{"compound": "CoTi2", "space_group": "Cmcm", "method": "r2SCAN", "energy above hull [meV/atom]": 43, "cohesive energy [eV/atom]": 4.93, "states at Fermi level [per eV per atom]": 0.81, "unenhanced Sommerfeld coefficient [mJ/(mol K²)]": 5.76, "density [g/cm³]": 5.91, "experimental value": "CoTi2 (Fd-3m): Sommerfeld coefficient = 5.85 mJ/(mol K²) (by heat capacity, on a single crystal)"}
{"compound": "PdLa8As3Te4", "space_group": "R-3m", "method": "r2SCAN+rVV10", "energy above hull [meV/atom]": 40, "cohesive energy [eV/atom]": 5.32, "states at Fermi level [per eV per atom]": 0.48, "unenhanced Sommerfeld coefficient [mJ/(mol K²)]": 18.2, "density [g/cm³]": 6.44, "formation energy with spin-orbit coupling [eV/atom]": -1.721}
{"compound": "In2Cu2Ti3", "space_group": "Cmmm", "method": "r2SCAN", "energy above hull [meV/atom]": 52, "cohesive energy [eV/atom]": 3.99, "states at Fermi level [per eV per atom]": 0.45, "unenhanced Sommerfeld coefficient [mJ/(mol K²)]": 7.35, "density [g/cm³]": 7.08}
{"compound": "V4GaGeN2", "space_group": "P-6m2", "method": "r2SCAN", "energy above hull [meV/atom]": 45, "cohesive energy [eV/atom]": 5.20, "states at Fermi level [per eV per atom]": 0.51, "unenhanced Sommerfeld coefficient [mJ/(mol K²)]": 9.52, "density [g/cm³]": 6.57}
{"compound": "PtNi14Mo", "space_group": "Amm2", "method": "r2SCAN", "energy above hull [meV/atom]": 82, "cohesive energy [eV/atom]": 4.74, "states at Fermi level [per eV per atom]": 1.05, "unenhanced Sommerfeld coefficient [mJ/(mol K²)]": 39.7, "density [g/cm³]": 10.26, "formation energy with spin-orbit coupling [eV/atom]": 0.033}
{"compound": "ScAg2Al", "space_group": "P63/mmc", "method": "r2SCAN", "energy above hull [meV/atom]": 58, "cohesive energy [eV/atom]": 3.61, "states at Fermi level [per eV per atom]": 0.55, "unenhanced Sommerfeld coefficient [mJ/(mol K²)]": 5.24, "density [g/cm³]": 6.43}
{"compound": "body-centered cubic platinum (Pt)", "method": "r2SCAN", "energy above hull [meV/atom]": 95, "cohesive energy [eV/atom]": 5.59, "states at Fermi level [per eV per atom]": 0.89, "unenhanced Sommerfeld coefficient [mJ/(mol K²)]": 2.11, "density [g/cm³]": 20.93, "formation energy with spin-orbit coupling [eV/atom]": 0.108, "experimental value": "Pt (Fm-3m): cohesive energy = 565.7 kJ/mol (heat of sublimation), Sommerfeld coefficient = 6.8 mJ/(mol K²) (low-temperature calorimetry); Pt (native platinum, Fm-3m): density = 21.45 g/cm³"}
{"compound": "PtLa3Si2", "space_group": "Pnma", "method": "r2SCAN", "energy above hull [meV/atom]": 21, "cohesive energy [eV/atom]": 5.42, "states at Fermi level [per eV per atom]": 0.46, "unenhanced Sommerfeld coefficient [mJ/(mol K²)]": 6.54, "density [g/cm³]": 6.88, "formation energy with spin-orbit coupling [eV/atom]": -0.947}